| formula | symmetry | case | method | remark | result | experiment |
|---|---|---|---|---|---|---|
| La4Sn3 | No. 148 | - | HSE | - | theoretical band gap 0.00 eV | - |
| LaSc3Al8 | No. 156 | - | r²SCAN | - | optical dielectric constant (real part, 633 nm) -1.7; imaginary dielectric function ε_2(633 nm) 29 | - |
| Ce4Pu3O12 | No. 2 | - | r2SCAN+U | - | Ce 5d PDOS per atom integrated over occupied states 1.2; occupied Ce 5d band centre relative to E_F -4.62 eV; Ce 4f PDOS per atom integrated over occupied states 1.1; occupied Ce 4f band centre relative to E_F -0.91 eV; Pu 6d PDOS per atom integrated over occupied states 1.3; occupied Pu 6d band centre relative to E_F -4.79 eV | - |
| CuScS2 | No. 12 | - | HSE | - | theoretical band gap 1.75 eV | CuScS2 (P3m1): band gap = 2.05 eV (powder, diffuse reflection spectroscopy) |
| La5YMg4 | P4/mmm | - | r²SCAN | - | Y local moment 0.29 μB | - |
| Re4Os5B | P-6m2 | - | DFT-LDA | - | theoretical band gap 0.00 eV | - |
| m-HfO2 | - | pair made of aluminum incorporated on the hafnium sublattice and zirconium incorporated on the hafnium sublattice (Al_Hf–Zr_Hf) | HSE | - | binding energy of the complex (positive = bound) for Al_Hf^{0} + Zr_Hf^{0} -> (Al_Hf–Zr_Hf)^{0} 0.01 eV; binding energy of the complex (positive = bound) for Al_Hf^{-1} + Zr_Hf^{0} -> (Al_Hf–Zr_Hf)^{-1} 0.03 eV | - |
| BeGa2Te3Se | P1 | - | GGA-PBEsol | - | electron effective mass m* 0.47 m0 | - |
| C15 TaCo2 | - | - | RPBE | - | heat of formation -0.20 eV atom⁻¹ | - |
| CoRu7 | P-6m2 | - | r²SCAN | - | d_NN(Co–Ru) 2.59 Å; shortest Ru–Ru distance 2.61 Å | - |
| tetragonal CaHCl(001) on a cubic GaAs(100) substrate, lattice match 2 | - | - | r2SCAN+rVV10 with HSE06 band edges | - | ΔE_v (CaHCl relative to GaAs) -2.55 eV; ΔE_c (CaHCl relative to GaAs) 1.07 eV | - |
| IrSbTe | No. 198 | vacant tellurium site (Va_Te), defect formation energy minimized over growth conditions | r2SCAN with HSE06 band edges | further charges may be stable | ΔE_f(q = +2) with the Fermi energy at the VBM 2.22 eV; ΔE_f(q = +1) with the Fermi energy at the VBM 2.65 eV; ΔE_f(q = 0) with the Fermi energy at the VBM 3.20 eV | - |
| NH4LiBeF4 | No. 33 | - | r²SCAN | - | C11 54.4 GPa; C12 23.6 GPa; C13 32.1 GPa; C22 49.7 GPa; C23 29.1 GPa; C33 55.7 GPa | - |
| C14H32MgN10O16 | No. 2 | - | r2SCAN+rVV10 | - | conduction-band density-of-states effective mass 18 m0; effective density of states in the conduction band at 300 K 2e+21 cm^-3; energy separation to the next conduction band 0.15 eV; density of states effective mass of holes 23 m0; effective valence band density of states (300 K) 2.8e+21 cm^-3; splitting of the top two valence bands 0.00 eV | - |
| cubic In2O3 | - | pair made of titanium incorporated on the indium sublattice and a vacant indium site (Ti_In–Va_In) | HSE | the host may rearrange around Ti_In–v_In(+2); shallow levels aren't counted | upper limit of the stable charge-state range 2 e | - |
| Sr2MnSnO6 | P4/mmm | - | r2SCAN+U | - | conduction-band density-of-states effective mass 1.3 m0; effective density of states in the conduction band at 300 K 3.5e+19 cm^-3; spacing of the two lowest conduction bands in the spin channel of the CBM 0.72 eV; hole effective mass 1.7 m0; density of states effective mass of holes 4.6 m0; effective valence band density of states (300 K) 2.5e+20 cm^-3 | - |
| V2BN | No. 63 | - | r²SCAN | - | modulus of rigidity 219 GPa; Young's modulus (Y) 517 GPa | - |
| CoAuZn2 | No. 123 | - | r²SCAN | - | C11 158 GPa; C12 127 GPa; C13 117 GPa; C33 169 GPa; C44 75.4 GPa; C66 87.6 GPa | - |
| Sm2GeO5 | No. 62 | - | HSE | 4f levels left out | theoretical E_g (direct) 5.52 eV | - |
| Fe3Co3Si2 | No. 160 | - | r²SCAN | metallic, and in good metals electrons carry most of the heat | Pugh ratio (K/G) 1.92; longitudinal speed of sound 7.31 km/s; S-wave velocity V_S 4.05 km/s; mean acoustic wave velocity 4.51 km/s; Debye temperature T_D 607 K; glass limit of κ_lat 1.8 W/(m·K) | - |
| Sr7Mn4O12 | P21/c | - | r2SCAN+U shifted to the HSE06 gap | - | direct-transition absorption onset at α = 1 × 10⁴ cm⁻¹ 3.09 eV; theoretical absorption onset relative to the band gap 0.28 eV; direct-transition absorption onset at α = 10 × 10⁴ cm⁻¹ 3.36 eV; direct absorption coefficient at 589 nm 0.00 per μm; ideal solar cell efficiency for a 0.5 μm thick absorber with direct absorption only 3.8 % | - |
| Cd2InBi | No. 123 | - | GGA-PBEsol | - | mean atomic volume 25.1 Å³/atom | - |
| InNb2O6 | No. 12 | - | r²SCAN | - | theoretical band gap 0.00 eV | - |
| Te-I | - | - | B3LYP | it relaxed far from the starting structure | theoretical band gap 2.12 eV | band gap = 0.33 eV |
| NbTa4Mo | No. 12 | - | MACE-MPA-0 (machine-learned potential) | - | lowest q = 0 optical phonon frequency ν_opt (minus sign if imaginary) 110.6 cm^-1 | - |
| C8H9IO2 | No. 36 | - | r2SCAN+rVV10 | - | conduction-band density-of-states effective mass 3.9 m0; effective density of states in the conduction band at 300 K 1.9e+20 cm^-3; energy separation to the next conduction band 0.00 eV; hole effective mass 3.0 m0; density of states effective mass of holes 3.1 m0; effective valence band density of states (300 K) 1.4e+20 cm^-3 | - |
| Fe5IrSi2 | No. 115 | - | r²SCAN | - | calculated density 9.40 g/cm³ | - |
| Mo4Al3Pt | No. 35 | - | DFT-LDA | doubtful: it includes the strain energy of another functional's geometry | heat of formation -0.23 eV atom⁻¹ | - |
| zinc-blende CdS | - | gadolinium incorporated on the cadmium sublattice (Gd_Cd), sublattice concentration 1/16 | HSE | doubtful: it includes the strain energy of another functional's geometry | substitution energy E_sub -1.39 eV | - |
| Cu2ZnSnSe3S | No. 8 | in the Cu2CdSnSe3S lattice | GGA-PBEsol | - | lowest q = 0 optical phonon frequency ν_opt (minus sign if imaginary) 64.04 cm^-1 | - |
| cubic Sc2O3 | Ia-3 | F on O's site next to a vacancy of Sc | r²SCAN | - | binding energy of the complex (positive = bound) for F_O^{+1} + Va_Sc^{-3} -> (F_O–Va_Sc)^{-2} 1.33 eV | - |
| Y8Sn3AsTe4 | No. 166 | - | r2SCAN+rVV10 | - | C11 112 GPa; C12 32.4 GPa; C13 43.1 GPa; C33 98.5 GPa; C44 52.5 GPa; C14 -18.1 GPa | - |